First-principles data

With r2SCAN, we obtain for La13Sc3 (Amm2) a mean atoms-in-molecules (AIM) charge on La of 0.01 e and a mean atoms-in-molecules (AIM) charge on Sc of -0.01 e.
Calculations on holes in WO(P2O7) (Pnma, no. 62) with HSE06 + SOC (remark: The holes are so heavy that they may hop rather than move in bands, which the calculation assumes) yield a maximum PF/τ at 300 K of 4.4 ×10¹⁰ W/(m K² s), a maximum PF/τ at 600 K of 5.5 ×10¹⁰ W/(m K² s) and a maximum PF/τ at 900 K of 5.7 ×10¹⁰ W/(m K² s).
With r2SCAN, we obtain for La2MgAl2 (Cmmm, no. 65) a resistivity–mean free path product along the worst axis of 21.7 ×10⁻¹⁶ Ω m² and a charge-current spin polarization Pj of -8 %.
With r²SCAN+U, we obtain for MgMnGeO4 (Imma, no. 74) an n-type DOS effective mass of 0.35 mₑ, a conduction-band effective DOS at 300 K of 5.3e+18 cm^-3, an energy offset of the next same-spin conduction band of 1.64 eV, a hole effective mass of 3.4 mₑ, a density of states effective mass of holes of 4.6 mₑ and a VB effective density of states at 300 K of 2.5e+20 cm^-3.
With r2SCAN, we obtain for TiV2Ir9 (P4/mmm) an atomic volume of 14.0 Å3/atom.
With r²SCAN+U, we obtain for Cs2AcPuO6 (Fm-3m, no. 225) a mean Bader atomic volume of cesium of 30.3 Å3, a mean Bader atomic volume of actinium of 21.9 Å3, a mean Bader atomic volume of plutonium of 13.0 Å3 and a mean Bader atomic volume of oxygen of 15.1 Å3.
Calculations on tellurium disulfide (P-3m1, no. 164) with evGW0 yield a calculated band gap Eg of 0.57 eV.
With r2SCAN, we obtain for a dilute solid solution of aluminum in ThSi2-type yttrium disilicide (I4_1/amd, no. 141) (remark: it replaces Si) an enthalpy of solution at saturation of -0.11 eV, a change in volume on solute incorporation of 3.4 Å³ per solute atom and a binding energy Eb of the most strongly bound adjacent solute–vacancy pair of -0.01 eV.
Calculations on I-42d MgGeP2(110) on I-42d AgAlSe2(110) with r²SCAN+rVV10 yield an interfacial work of separation of 1.45 J m⁻², a shortest interatomic distance across the interface of 2.33 angstrom and an interface dipole potential step of -0.19 eV.
Calculations on Sr6Nb2O11 (P1, no. 1) with G0W0@r²SCAN (with r²SCAN's spin-orbit coupling added) yield a calculated minimum direct band gap (G0W0+SOC) of 5.81 eV and a smallest vertical gap minus band gap by single-shot GW including spin-orbit effects of 0.06 eV.
With r²SCAN+rVV10, we obtain for C20H22B2N2O14 (P-1) a formation energy per atom of -0.64 eV atom⁻¹.
With r2SCAN, we obtain for CaSn6Os2F6 (Fm-3m) an atomic volume of 19.0 Å3/atom.
With MACE-MPA-0 (machine-learned potential), we obtain for Ru5Ge2Si3 (P2/m, no. 10) an atomic volume of 13.1 Å3/atom.
With r²SCAN+D3(BJ), we obtain for AgAl3P2Se2 (P-4m2) a calculated band gap Eg of 1.70 eV.
With HSEsol, we obtain for rock-salt silver chloride a polycrystalline shear modulus G of 9.50 GPa, a Young's modulus (isotropic average) of 26.9 GPa, a ν (polycrystalline) of 0.416, an elastic modulus C11 of 73.6 GPa, an elastic modulus C12 of 42.9 GPa and an elastic modulus C13 of 42.9 GPa. When it is measured, the shear modulus is 8.1 GPa (rocksalt), the Young's modulus is 20 GPa, the Poisson's ratio is 0.414 (isotropic average of measured elastic constants), the C11 is 60.1 GPa (NaCl type, single crystal, 298 K) and the C12 is 36.1 GPa (single crystal).
Calculations on Pca21 HfO2(210) on P3121 GeO2(10-10) with r²SCAN+rVV10 with HSE06 band edges yield a barrier height for holes going from HfO2 to GeO2 of 0.70 eV and a barrier height for electrons going from GeO2 to HfO2 of 1.31 eV.
Calculations on ScIn2Ga (P4/mmm, no. 123) with r2SCAN yield an unscreened Drude plasma energy of 6.31 eV, an unscreened plasma energy (minimum over polarisation directions) of 6.04 eV, a lowest plasmon frequency of 12.82 eV, a −Re(ε)/Im(ε) at a wavelength of 633 nm of 0.55, a percentage of solar radiation absorbed by an opaque slab of 31 % and a VLT (10 nm film) of 17 %.
Calculations on C15H17ClCuN2O2 (P-1) with r²SCAN+rVV10 yield an electron mass parallel to the b-axis of 26 mₑ.
Calculations on SrCoOsO6 (P312) with HSE06 yield a calculated min. direct gap of 1.75 eV.
Calculations on Mn3Te4 (C2/m, no. 12) with r2SCAN yield a stiffness matrix element C44 of 16.4 GPa, a stiffness matrix element C55 of 17.4 GPa, a stiffness matrix element C66 of 12.7 GPa, a stiffness matrix element C15 of -4.9 GPa, a stiffness matrix element C25 of 1.2 GPa and a stiffness matrix element C35 of -1.4 GPa.
With r²SCAN + SOC, we obtain for Tl2GeAs2S6 (P-3, no. 147) a valence-band spin splitting of 0.00 meV, a linear-in-k valence-band spin-splitting parameter of 0.00 eV Å, a CB spin splitting of 0.00 meV and a spin-splitting strength α in the conduction band of 0.00 eV Å.
With r²SCAN+rVV10, we obtain for Cu3CdSbS5 (P-4) a formation energy per atom of -0.39 eV atom⁻¹.
With HSE03, we obtain for MnZn2CoSe4 (P-42m, no. 111) (+1.5% uniaxial deformation along [001]) a largest on-site spin moment of 4.415 Bohr magnetons, a strain energy per atom of 0.771 meV per atom and an applied uniaxial stress (σ > 0 for tension) of 0.677 GPa.
Calculations on CaCo(CO3)2 (R-3) with r²SCAN+U yield a per-axis rms displacement of Ca atoms from equilibrium at 0 K of 0.049 angstrom, a per-axis rms displacement of Co atoms from equilibrium at 0 K of 0.042 angstrom, a per-axis rms displacement of C atoms from equilibrium at 0 K of 0.051 angstrom and a per-axis rms displacement of O atoms from equilibrium at 0 K of 0.061 angstrom.